Simulation summary

| Crystal | Space group | Functional | Result | experiment |
|---|---|---|---|---|
| Fe$_2$Si$_2$Zr | I4/mmm | r2SCAN meta-GGA | shear modulus μ 82.2 GPa; modulus of elasticity 211 GPa; Poisson's ratio (μ) 0.28; ρ 6.03 g cm⁻³; inverse volume compressibility 161 GPa; A^U 1.2 | - |
| C$_4$FeY$_2$ | Ibam | r2SCAN meta-GGA | shear modulus μ 68.9 GPa; modulus of elasticity 179 GPa; Poisson's ratio (μ) 0.30; ρ 5.19 g cm⁻³; inverse volume compressibility 147 GPa; A^U 1.1 | - |
| MnPd5Ga | P4/mmm | r2SCAN meta-GGA | shear modulus μ 46.0 GPa; modulus of elasticity 125 GPa; Poisson's ratio (μ) 0.36; ρ 10 g cm⁻³; inverse volume compressibility 150 GPa; A^U 1.8 | - |
| TiTaNiPt | P4mm | r2SCAN meta-GGA | shear modulus μ 80.7 GPa; modulus of elasticity 214 GPa; Poisson's ratio (μ) 0.33; ρ 13.4 g cm⁻³; inverse volume compressibility 205 GPa; A^U 0.86 | - |
| cubic perovskite barium zirconium sulfide | - | r2SCAN+rVV10 | shear modulus μ 44.1 GPa; modulus of elasticity 112 GPa; Poisson's ratio (μ) 0.27; ρ 4.28 g cm⁻³; inverse volume compressibility 80.3 GPa; A^U 0.42 | BaZrS3 (Pnma): Young's modulus = 84.2 GPa (single crystal, nanoindentation) |
| AgAl$_2$AuSr | Imm2 | r2SCAN meta-GGA | shear modulus μ 21.2 GPa; modulus of elasticity 57.7 GPa; Poisson's ratio (μ) 0.36; ρ 6.71 g cm⁻³; inverse volume compressibility 68.8 GPa; A^U 0.97 | - |
| B$_4$MoTaW$_2$ | Pmm2 | r2SCAN meta-GGA | shear modulus μ 210 GPa; modulus of elasticity 521 GPa; Poisson's ratio (μ) 0.24; ρ 13.5 g cm⁻³; inverse volume compressibility 335 GPa; A^U 0.16 | - |
| C$_4$N$_3$PtTa$_4$W$_4$ | P$\bar{6}$m2 | DFT (PBEsol) | shear modulus μ 218 GPa; modulus of elasticity 544 GPa | - |
| Ag$_3$Se$_2$TaTe$_2$ | Cmm2 | r2SCAN+rVV10 | shear modulus μ 10 GPa; modulus of elasticity 27 GPa | - |
| CdHgSeTe | R3m | r2SCAN+rVV10 | shear modulus μ 13.3 GPa; modulus of elasticity 36.5 GPa; Poisson's ratio (μ) 0.37; ρ 6.83 g cm⁻³; inverse volume compressibility 47.5 GPa; A^U 1.4 | - |
| AgO$_8$P$_2$Sb | P$\bar{3}$ | r2SCAN meta-GGA | shear modulus μ 27.2 GPa; modulus of elasticity 66.6 GPa; Poisson's ratio (μ) 0.22; ρ 4.60 g cm⁻³; inverse volume compressibility 34.3 GPa; A^U 4.0 | - |
| Cd$_2$STe | I$\bar{4}$2d | r2SCAN+rVV10 | shear modulus μ 14.9 GPa; modulus of elasticity 40.8 GPa; Poisson's ratio (μ) 0.37; ρ 5.42 g cm⁻³; inverse volume compressibility 51.7 GPa; A^U 1.2 | - |
| CaNi$_4$O$_8$ | R$\bar{3}$m | r2SCAN+U | shear modulus μ 59.2 GPa; modulus of elasticity 150 GPa; Poisson's ratio (μ) 0.27; ρ 4.32 g cm⁻³; inverse volume compressibility 99.0 GPa; A^U 1.9 | - |
| Sc3RhIr2 | P4/mmm | r2SCAN meta-GGA | shear modulus μ 73.1 GPa; modulus of elasticity 192 GPa; Poisson's ratio (μ) 0.31; ρ 10.4 g cm⁻³; inverse volume compressibility 170 GPa; A^U 0.03 | - |
| LaRu$_2$Si$_2$Sr | P4mm | r2SCAN meta-GGA | shear modulus μ 37.0 GPa; modulus of elasticity 88.3 GPa; Poisson's ratio (μ) 0.19; ρ 5.96 g cm⁻³; inverse volume compressibility 27.3 GPa; A^U 4.9 | - |
| Pt$_2$Si$_4$Y$_3$ | C2/m | r2SCAN meta-GGA | shear modulus μ 60.1 GPa; modulus of elasticity 154 GPa; Poisson's ratio (μ) 0.28; ρ 7.20 g cm⁻³; inverse volume compressibility 111 GPa; A^U 0.36 | - |